PBE run on rock-salt SrS in Fm-3m, no. 225 finished: calculated band gap = 2.52 eV [experiment: band gap 4.1 eV]
r2SCANh run on BaTaNbO6 in Pc, no. 7 finished: calculated band gap = 4.07 eV
HSE06 run on Rb5AuSn4 in I-4, no. 82 finished: calculated band gap = 1.04 eV
r2SCAN run on MgI2 in I-42d, no. 122, spin-paired calculation finished: calculated band gap = 4.38 eV
evGW0 run on Ca(OH)2 in P-3m1, no. 164 finished: calculated band gap = 8.05 eV
r2SCAN+rVV10 run on Ta4AlC3 in P63/mmc finished: calculated band gap = 0.00 eV [experiment: band gap 0 eV (β, metallic, no gap)]
PBE run on AuSn4 in P4/mcc, no. 124 finished: calculated band gap = 0.00 eV
r2SCAN run on elpasolite (K2NaAlF6) finished: calculated band gap = 8.20 eV
r2SCAN+U run on MgV2O3 in P-3m1, no. 164 finished: calculated band gap = 2.32 eV
HSE06 run on LiHS in Fdd2, no. 43 finished: calculated band gap = 4.97 eV
HSE06 run on CaMgPb in Pnma, no. 62 finished: calculated band gap = 0.00 eV
vdW-DF-cx run on Li2Ca in Fd-3m, no. 227 finished: calculated band gap = 0.00 eV
r2SCAN run on AlWO4 in C2/m, no. 12 finished: calculated band gap = 1.41 eV
r2SCAN+rVV10 run on ThUO2N2 in R-3m, no. 166 finished: calculated band gap = 2.04 eV
HSE06 run on BaCa2TiO5 in Immm, no. 71 finished: calculated band gap = 4.25 eV
HSE06 run on Ca2C3 in C2/m, no. 12 finished: calculated band gap = 1.77 eV
HSE06 run on Be3H4ClF in P1, no. 1 finished: calculated band gap = 6.63 eV
DD-r2SCANH with spin-orbit coupling run on Rb2NaRhF6 in Fm-3m, no. 225 finished: calculated band gap = 7.98 eV
PBE run on YSc2O4 in Cmcm, no. 63 finished: calculated band gap = 0.00 eV
HSE06 run on AlPO4 in R-3m finished: calculated band gap = 7.07 eV [experiment: AlPO4 (phase not stated): optical gap 8.1 eV]
HSE06 run on ScGaN2 in P3m1, (11-20) surface, 6.7 Å film finished: calculated band gap = 3.05 eV
HSE06 run on ordered Cs1.5Na0.5PdH2 in Cmcm, no. 63 finished: calculated band gap = 1.36 eV
r2SCANh run on Ga2O in P-3m1, no. 164 finished: calculated band gap = 0.00 eV
HSE06@PBE run on Cs2BaPbCl6 in P4/mmm, no. 123 finished: calculated band gap = 3.58 eV